DFT results

We ran PBEsol on HSE06 bands with spin–orbit coupling on TeZn (+1.2% uniaxial strain along [110]) and found that its directionally averaged electron mobility at room temperature is 1223 cm2/V·s, its electron mobility parallel to the applied stress at room temperature is 1235 cm2/V·s, its average μe perpendicular to the stress direction at room temperature is 1217 cm2/V·s, its μh (300 K, directional average) is 161.6 cm2/V·s, its longitudinal hole mobility μh (along the stress, T = 300 K) is 112.0 cm2/V·s and its mean hole mobility transverse to the applied stress at room temperature is 186.3 cm2/V·s. In experiments on TeZn (F-43m), the hole mobility is 0.01 m²/(V s) (300 K, p-type). In experiments on unstrained TeZn (F-43m), the electron mobility is 340 cm²/(V s) (298 K).
When STeZn₂ (P4̄m2, #115) (-0.8% uniaxial strain along [001]) is calculated with PBEsol on HSE06 bands with spin–orbit coupling, the directionally averaged electron mobility at room temperature is 496.0 cm2/V·s, the electron mobility parallel to the applied stress at room temperature is 541.1 cm2/V·s, the average μe perpendicular to the stress direction at room temperature is 473.4 cm2/V·s, the μh (300 K, directional average) is 157.3 cm2/V·s, the longitudinal hole mobility μh (along the stress, T = 300 K) is 91.72 cm2/V·s and the mean hole mobility transverse to the applied stress at room temperature is 190.1 cm2/V·s.